First-principles data

Cs$_{3}$RbPb$_{5}$Po(CO$_{3}$)$_{4}$F$_{4}$ (R3m, no. 160) was studied in r²SCAN, where its volume equals 19 Å³/atom.

Within r²SCAN, PbSnAs$_{2}$ (I$\bar{4}$2d, no. 122) (remark: doubtful: it relaxed to a cell whose proportions differ from the given one's by over 8%) is found to have a lowest optical phonon frequency at Γ (imaginary shown as negative) of 41.39 1/cm.

Within r2SCAN+rVV10, Sr$_{3}$As (R$\bar{3}$m, no. 166) is found to have a ⟨ε$_{2}$^inter⟩ (800–2500 nm) of 11.

Within r²SCAN, Rh$_{2}$InAl (P4/mmm, no. 123) is found to have a principal EFG component V$_{zz}$ at the Rh site of 2.16 ×10²¹ V/m², a Rh-site field-gradient asymmetry parameter of 0.00, a principal EFG component V$_{zz}$ at the In site of -3.77 ×10²¹ V/m², an In-site field-gradient asymmetry parameter of 0.00, a magnitude of the In quadrupole coupling constant of 70.4 MHz and a highest ν$_{NQR}$(In) of 11.7 MHz.

Zn$_{2}$ZrTiN$_{4}$ (P2/m, no. 10) was studied in PBEsol, where its volume equals 10 Å³/atom.

Cs$_{2}$NaHgF$_{6}$ (Fm$\bar{3}$m, no. 225) (P = 4 GPa) was studied in r²SCAN, where its cell parameter a equals 8.736 Å, its theoretical density equals 6.012 g/cm3, its average nearest-neighbor distance equals 2.353 Å and its Hg-site bond length averaged over the 6 nearest neighbours equals 2.164 Å.

Within r²SCAN, YPt$_{2}$Ge (Cmcm, no. 63) is found to have a bare Drude plasma energy of 3.68 eV, a lowest bare plasma energy over all polarisations of 2.94 eV, an energy of the lowest-lying plasmon of 15.98 eV, an opaque-surface solar absorptance α$_{sol}$ of 50 %, a visible light transmittance of a 10 nm film of 24 % and a hyperbolic bandwidth of 0.00 eV.

Within r²SCAN, BaAu2(SO4)4 (C2/m) is found to have an energy above hull (E$_{hull}$) of 0.0 meV atom⁻¹, an E$_{coh}$ per atom of 4.25 eV/atom, a theoretical density of 4.01 g/cm3 and a DFT+SOC formation energy of -1.376 eV/atom.

Within HSE06, LiTi$_{2}$IO$_{6}$ (R3, no. 146) is found to have a lowest optical phonon frequency at Γ (imaginary shown as negative) of -88.92 1/cm.

A (001)-oriented surface of MgH$_{2}$Se$_{2}$O$_{8}$ (P2$_{1}$/c, no. 14) (outermost layer a half-occupied layer of Mg, subsurface O, from the bulk band edges) was studied in HSE06, where its valence band maximum below the vacuum level equals 10.1 eV.

In$_{3}$AsP$_{2}$ (Cc, no. 9) was studied in r²SCAN, where its calculated direct gap E$_{g}$^dir equals 0.70 eV.

A Li vacancy defect in LiH (Fm$\bar{3}$m, no. 225) (in the growth environment that most promotes this defect) was studied in r2SCAN with HSE06 band edges, where its defect formation enthalpy with the Fermi energy at midgap equals 1.81 eV.

Within r²SCAN, a C atom occupying an O lattice site adjacent to a Ti atom occupying a Ga lattice site in monoclinic Ga$_{2}$O$_{3}$ (remark: C_O–Ti_Ga(+6) has rearranged away from the named sites; C_O–Ti_Ga(+6) may not be converged; the host may rearrange around C_O–Ti_Ga(+5); C_O–Ti_Ga(+5) may not be converged; the host may rearrange around C_O–Ti_Ga(+6)) is found to have a (6+/5+) thermodynamic transition level above the valence band edge of -0.02 eV.

Within r²SCAN, a neutral F vacancy (2-fold site) in CsMgTlF4 (I4mm) (35-atom cell) is found to have a M$_{tot}$ per cell of 0.999 Bohr magnetons and a largest local magnetic moment (spin contribution) of 0.049 Bohr magnetons.

Within PBEsol, TiCuZnGa (Pmmm, no. 47) is found to have a heat of formation of -0.3 eV/atom.

FeRh$_{4}$Ga$_{3}$ (P4/mmm, no. 123) was studied in r²SCAN, where its bare plasma frequency ω$_{pl}$ equals 2.37 eV, its rms band velocity at the Fermi level equals 3.22 ×10⁵ m/s, its product of electrical resistivity ρ and carrier mean free path λ equals 32.5 ×10⁻¹⁶ Ω m², its smallest principal plasma frequency equals 1.95 eV, its ω$_{p}$,max equals 2.56 eV and its product of resistivity and electron mean free path along the most favourable axis equals 28.3 ×10⁻¹⁶ Ω m².

Within r2SCAN+U, BaMnO$_{3}$ (P6$_{3}$mc, no. 186) (remark: the highest of several in any direction; with HSE06's ε∞) is found to have a zone-center LO phonon frequency of 690 1/cm.

Within r²SCAN, Sr$_{2}$MnRh$_{4}$Sb$_{3}$ (P$\bar{4}$m2, no. 115) is found to have a mean Bader charge on strontium atoms of 1.40 e, a mean Bader charge on manganese atoms of 0.68 e, a mean Bader charge on rhodium atoms of -0.85 e and a mean Bader charge on antimony atoms of -0.03 e.

W on Hf's site next to Y on Zr's site in HfZrO4 (Pc) (an ordered alloy) was studied in r²SCAN (remark: some electrons of W_Hf–Y_Zr(-7) may be the host's own; W_Hf–Y_Zr(-7) may not be converged), where its metastable (6-/7-) thermodynamic transition level above the valence band edge equals 4.55 eV.

Cr$_{2}$In (I4/mmm, no. 139) was studied in PET-OMat-S (machine-learned potential), where its lowest optical phonon frequency at Γ (imaginary shown as negative) equals 145.1 1/cm.

Within r2SCAN+rVV10, a hexagonal Mo$_{2}$GaC(0001)/orthorhombic InGaN$_{2}$(100) [wurtzite (11-20)] junction (remark: this method failed a lab check: work of separation) is found to have an interfacial work of separation of 3.39 J/m^2.

Within HSE06, Mg4MnTe4Se (Cm) is found to have a calculated energy band gap of 3.0 eV.

Within r²SCAN, Cr$_{2}$Co$_{5}$Ir (Amm2, no. 38) is found to have a site-projected magnetic moment of Ir of 0.46 Bohr magnetons.

Ca$_{4}$Al$_{3}$Ge (Pmm2, no. 25) was studied in r²SCAN, where its K$_{0}$ equals 39 GPa.

The (10-11) surface of Ba2MnB6O12 (R-3) (ending in O over O) was studied in r2SCAN+U, where its outward relaxation of surface O atoms relative to the slab center equals -0.91 Å.

Within optB88-vdW, a C atom occupying a N lattice site in inverse perovskite Sc$_{3}$InN (1 in every 8 substituted) is found to have a density of states within about 0.4 eV of the Fermi energy of 0.450 states/eV per atom.

Within r²SCAN, MgNi$_{4}$B$_{4}$ (P4$_{2}$/n, no. 86) is found to have a volume-specific absorption cross-section σ$_{abs}$/V of a small sphere in H₂O (400–700 nm) of 20 μm²/μm³ and a volume-specific absorption cross-section σ$_{abs}$/V of a small sphere in H₂O (700–1350 nm) of 6.3 μm²/μm³.

When undoped YNbO4 (monoclinic fergusonite, C2/c) is measured, the band gap is 4.55 eV (powder, UV-vis diffuse reflectance). A Mo atom occupying an Y lattice site in fergusonite YNbO$_{4}$ (C2/c, no. 15) (1 in every 4 substituted) was studied in HSE06 (remark: doubtful), where its calculated widest band gap in the vicinity of the Fermi level equals 2.538 eV.

MgHfNi$_{2}$Bi$_{2}$ (I$\bar{4}$2d, no. 122) (300 K) was studied in r²SCAN, where its third-order force as a percentage of the second-order force for classical thermal displacements equals 15, its 100 × τ$_{4ph}$⁻¹/τ$_{total}$⁻¹ for heat-carrying modes equals 5 and its 100 × κ$_{C}$/(κ$_{P}$ + κ$_{C}$) equals 2.

Within r²SCAN, KSr$_{2}$Nb$_{3}$O$_{9}$ (P$\bar{3}$m1, no. 164) is found to have a calculated energy band gap of 0.0 eV.

Within r²SCAN, Tb$_{4}$Co$_{2}$C$_{3}$ (P2/m, no. 10) is found to have a NN Co–C separation of 1.81 Å and a NN Tb–C separation of 2.39 Å.

Within r²SCAN, Ag2FeGeSe4 (Pmn21) is found to have a mean phonon frequency ⟨ω⟩ for Ag atoms of 74 1/cm, a mean phonon frequency ⟨ω⟩ for Fe atoms of 170 1/cm, a mean phonon frequency ⟨ω⟩ for Ge atoms of 189 1/cm and a mean phonon frequency ⟨ω⟩ for Se atoms of 145 1/cm.